Calculated properties

- tetragonal CaZr2Co2 (I4/mmm): r²SCAN-L volume per atom 20 Å^3/atom
- orthorhombic AgAsS (Pnma): GGA-PBEsol volume per atom 23 Å^3/atom
- 1T-PtS2 (P-3m1): vdW-DF-cx (remark: doubtful: it relaxed to a cell whose proportions differ from the given one's by over 8%) volume per atom 17 Å^3/atom [measured: volume 18.26 Å³/atom (diffraction)]
- CaPb2SnTe4 (P4/mmm), +1.2% biaxial strain in the (001) plane: r²SCAN volume per atom 35 Å^3/atom
- rhombohedral Tl3HfF7 (R3m): r²SCAN volume per atom 19 Å^3/atom
- orthorhombic La2Pd6GaSi (Pmmn): r²SCAN volume per atom 20 Å^3/atom
- Cu2CdGeS2Te2 (Fmm2): PET-MAD-S 1.6+D3(BJ) (machine-learned potential) volume per atom 23 Å^3/atom
- cubic PtSbTe (P2_13): optB86b-vdW volume per atom 24 Å^3/atom
- monoclinic CaAg3Al3 (P2_1/m): r²SCAN volume per atom 19 Å^3/atom
- orthorhombic MgAg3Au (Cmcm): r²SCAN volume per atom 17 Å^3/atom
- rhombohedral MnSiF6 (R-3): r²SCAN+U volume per atom 12 Å^3/atom
- MgZn2N2 (P-3m1): optB86b-vdW volume per atom 11 Å^3/atom
- monoclinic Ag2ZnSiSe2Te2 (C2), uniaxial strain ε = -2% along [100]: GGA-PBEsol volume per atom 26 Å^3/atom
- TaAl28 (I-43m): r²SCAN volume per atom 16 Å^3/atom
- TaMoVCrC2 (P4mm): LAK volume per atom 12 Å^3/atom
- Zr5Ru3 (P4/mmm), -0.75% uniaxial strain along [110]: HSE06 volume per atom 18 Å^3/atom
- monoclinic Al7InO12 (Pm): SevenNet-0 (machine-learned potential) volume per atom 12 Å^3/atom
- tetragonal Sr2HgSn (P4/mmm): PET-MAD-S 1.6 (machine-learned potential) volume per atom 32 Å^3/atom
- Ir0.492Pd0.508 (Fm-3m), random alloy: r²SCAN volume per atom 14 Å^3/atom
- MnCo2Al (Fm-3m), +1.2% biaxial strain in the (111) plane: r²SCAN+rVV10 volume per atom 11 Å^3/atom
- trigonal HfVInN (P-3m1): MACE-MPA-0 (machine-learned potential) volume per atom 15 Å^3/atom
- trigonal HfZrInN (P-3m1): r²SCAN+D3(BJ)-ATM volume per atom 17 Å^3/atom
- monoclinic Tl3Mn2ScTe6 (C2/m): r²SCAN+rVV10 volume per atom 29 Å^3/atom
- Cu3AsS4 (I-42m): r²SCAN volume per atom 18 Å^3/atom [measured: Cu3AsS4 (Pmn21): volume 18.37 Å³/atom (diffraction)]
- K3V5O14 (P-1): r²SCAN+rVV10 volume per atom 15 Å^3/atom [measured: K3V5O14 (P31m): volume 14.72 Å³/atom (100 K, diffraction)]
- SrNi5In (R-3m): r²SCAN volume per atom 15 Å^3/atom
- TlLaS2 (R-3m): r²SCAN+rVV10 volume per atom 29 Å^3/atom
- ThAl4C4 (I4/m): r²SCAN volume per atom 13 Å^3/atom
- VPt2Ni2 (C2/m): r²SCAN volume per atom 13 Å^3/atom
- monoclinic C7H5CuN6S (P2_1/c): r²SCAN+rVV10 volume per atom 11 Å^3/atom
- tetragonal Li2CaOSe (P4/mmm): MS-PBEl volume per atom 16 Å^3/atom
- monoclinic Sn2Zr2Se7Te (Pm): r²SCAN+D3(BJ) volume per atom 27 Å^3/atom